antifluorite lithia, -3% (001) biaxial strain | HSE06@PBE | calculated lowest direct bandgap: 7.548 eV
InMo3Se3 (space group P63/m) | r2SCAN+rVV10 | ρ: 6.92 g/cm3 | cohesive energy per atom: 4.61 eV per atom
lanthanum copper oxyselenide (space group P4/nmm) | a Pourbaix diagram (r2SCAN+rVV10, with tabulated energies of ions and oxides) | maximum percentage of non-O, non-H atoms lost to dissolution or gas evolution at pH 7 from −0.7 to 0.7 V: 67 % | volume ratio of oxygen-containing solid products to the parent phase at its least stable potential between −0.7 and 0.7 V at pH 7: 0.3 | max. ΔG_pbx (pH 7, −0.7 to 0.7 V): 0.36 eV per atom
LaIrGe3 (space group I4mm) | DFT (PBE) | heat of formation: -0.7 eV per atom
TiMo3 (space group P4/mmm) | DFT-LDA | density of electronic states g(E) within roughly 0.2 eV on either side of the Fermi level: 0.759 states/eV per atom | mean magnitude of the group velocity on the Fermi surface: 5.754 10⁵ m/s
Cs3CdBr5 (space group I4/mcm) | the Bethe-Salpeter equation (on r2SCAN's bands) | total oscillator strength f_tot of the first bright exciton: 0.64 per nm³ | exciton singlet–triplet splitting: 274.7 meV | polarization-maximized oscillator strength of the lowest bright excitonic transition: 1.0 per nm³ | BSE-calculated electron–hole binding energy of the lowest-lying spin-singlet exciton: 0.604 eV | energy of the first bright exciton relative to the lowest singlet exciton: 0.000 meV
Pt2GaAl2 (space group P-3m1) | DFT (PBE) | ρ: 10.34 g/cm3 | E_hull (compound itself excluded from the hull): 23 meV per atom | cohesive energy per atom: 4.96 eV per atom | density of states at the Fermi level: 0.18 per eV per atom
TaW (space group Cmmm), -3.6% (100) biaxial strain | EAM (force field) | frequency of the lowest Γ-point optical mode (negative values denote imaginary frequencies): 103.7 1/cm
MnRh2Ge (space group Fm-3m), fixed MnCo2Ge cell | LAK | calculated band gap: 0.0 eV
w-aluminum nitride | PET-OMAD-S+D3(BJ) (machine-learned potential) | average volume per atom: 10 Å³ per atom [experimental value: volume 10.43 Å³/atom (diffraction)]
Li5C3S2 (space group P-3m1) | DFT (PBE) | calculated band gap: 0.0 eV
Tl3TaSe4 (space group I-43m) | DFT (PBEsol) | CBM effective mass: 0.59 m_e
chalcopyrite CuAlS2 (space group I-42d) | r2SCAN meta-GGA | ε(0): 8 [experimental value: static permittivity 7]
WMo2S3Se3 (space group Cm), two-dimensional crystal, 2 layers thick | PET-OMat-S+D3(BJ) (machine-learned potential) | cleavage energy E_cl: 0.5 J m⁻²
LiTlCu2S2 (space group P4/nmm) | HSE06 hybrid DFT | calculated band gap: 1.3 eV
Heusler AgAuZn2 | r2SCAN meta-GGA | average volume per atom: 16 Å³ per atom [experimental value: volume 15.60 Å³/atom (diffraction)]
CaCeHg2 (space group Fm-3m) | PBEsol, quasi-harmonic to first order | average linear thermal expansion coefficient from 300 to 1000 K calculated with PBEsol: 16.8 ×10⁻⁶ K⁻¹ | average linear thermal expansion coefficient at 300 K (PBEsol): 15.8 ×10⁻⁶ K⁻¹ | PBEsol Grüneisen parameter γ at 300 K: 1.54 | isochoric thermal pressure coefficient at 300 K calculated with the PBEsol functional: 2.52 MPa/K
Sr2AgBiSe4 (space group Cmmm) | r2SCAN+rVV10 | heat of formation: -1.3 eV per atom
Ta3InC (space group Pm-3m) | PET-OMAD-S (machine-learned potential) | frequency of the lowest Γ-point optical mode (negative values denote imaginary frequencies): 138.1 1/cm
HfAl4C4 (space group P-3m1) | HSE06 hybrid DFT | calculated E_g (direct): 1.35 eV
ordered Hf0.5Zr1.5Sb (space group P-4m2) | DFT (PBEsol) | electron-phonon resistivity at 300 K: 30 μΩ·cm
Mg5PdAl3 (space group P-62m) | r2SCAN meta-GGA | heat of formation: -0.1 eV per atom
GaP containing 10^18.5 Zn atoms/cm³, grown at 480 °C and anion richness 0.8 (0 = anion-poor, 1 = anion-rich) | VASP (PBEsol) | decimal logarithm of the hole number density per cubic centimetre: 18.40 | log₁₀(compensating charge density/cm⁻³): 12.64 | log₁₀ of the solubility C_sol in cm⁻³: 18.94 | supersaturation of the dopant: -0.138 eV
elpasolite cesium sodium lanthanum chloride | r2SCAN+rVV10 | average volume per atom: 32 Å³ per atom